Computed values

At the HSE06 level, Br3Cd3Sb (Pm) shows a calculated minimum direct energy gap of 1.384 eV.
According to MS1, BiGaS (C2/m) has a calculated minimum direct energy gap of 0.251 eV.
According to PBEsol, CdO4S (Cmcm) (in the CaSO4 lattice) has a calculated minimum direct energy gap of 3.331 eV.
According to rev-vdW-DF2, Mg2In2S3Te2 (P-3m1) has a calculated minimum direct energy gap of 1.259 eV.
When BCuS2 (I-42d) is measured, the optical gap is 3.61 eV (at an unstated temperature, by diffuse reflectance, on a powder). According to HSE06, chalcopyrite BCuS2 (+3% axial strain in the [001] direction) has a calculated minimum direct energy gap of 3.021 eV.
According to M06-HF, Au2AlGaSSe3 (P1) (on the lattice of Ag2AlGaSSe3) has a calculated minimum direct energy gap of 7.731 eV.
At the LDA level, InN2Y (I4_1/amd) shows a calculated minimum direct energy gap of 1.669 eV.
At the HSE06 level, AlAsInP (P3m1) shows a calculated minimum direct energy gap of 1.720 eV.
When Cd0.25Zn0.75O (alloy, P63mc) is measured, the band gap is 2.46 eV (film, near-band-edge luminescence). According to WC, ordered Cd0.25Zn0.75O (P-4m2) (+1% axial strain along [001] at fixed cross-section) has a calculated minimum direct energy gap of 0.181 eV.
At the revTPSS level, Br2Cl2H2LiRb (C2) (+1.2% axial strain in the [010] direction) shows a calculated minimum direct energy gap of 4.954 eV.
At the HSE06 level, Cd5MgSe4Te2 (P3m1) (+1.6% axial strain in the [11-20] direction) shows a calculated minimum direct energy gap of 1.026 eV, a total energy per atom referenced to zero strain of 0.967 meV/atom and a longitudinal stress in uniaxial tension (+) or compression (−) of 0.685 GPa.
At the PBE0 level, CdS3Zn2 (I-4m2) (+2.25% (001) biaxial strain, out-of-plane dimension fixed) shows a calculated minimum direct energy gap of 3.291 eV.
According to HSE06, NiPbH6 (R-3m) has a calculated minimum direct energy gap of 3.231 eV.
According to evGW@r2SCAN, AsGaIn3P3 (Cm) (+2.4% (001) biaxial strain, out-of-plane dimension fixed) has a calculated minimum direct energy gap of 0.832 eV.
According to evGW0@r2SCAN, KLiCdSe2 (I-4m2) (on the lattice of KLiMgSe2) has a calculated minimum direct energy gap of 2.882 eV.
According to HSE12s, Se4SnZr (P2_1/m) has a calculated minimum direct energy gap of 1.614 eV.
At the PBE0 level, Al3As3InP (Amm2) shows a calculated minimum direct energy gap of 2.536 eV and a median optical excitation energy of 5.795 eV.
At the GW (G0W0@PBEsol) level, the (010) surface of BaCaCdAs2 (Cmc21) (8.8 Å film) shows a calculated minimum direct energy gap of 1.317 eV.
At the HSEsol level, a sheet of ScInS3 (P21/m) (2 layers) shows a calculated minimum direct energy gap of 3.023 eV and a hole effective mass m_h* harmonically averaged over directions of 1.532 m_e.
At the rSCAN level, Ba2BrSb (R-3m) (in the Ba2BiBr lattice) shows a calculated minimum direct energy gap of 1.334 eV.
According to GLLB-SC, C2SiTi (P3m1) (-3% axial strain in the [0001] direction) has a calculated minimum direct energy gap of 2.136 eV.
According to HSE06, Ga2KLiS4 (I-4) has a calculated minimum direct energy gap of 3.740 eV.
At the TASK level, C6H4ClNO (P2_1) shows a calculated minimum direct energy gap of 0.792 eV.
At the HSE06 level, Ga2InP3 (I-4m2) (at 8 GPa) shows a calculated minimum direct energy gap of 2.245 eV.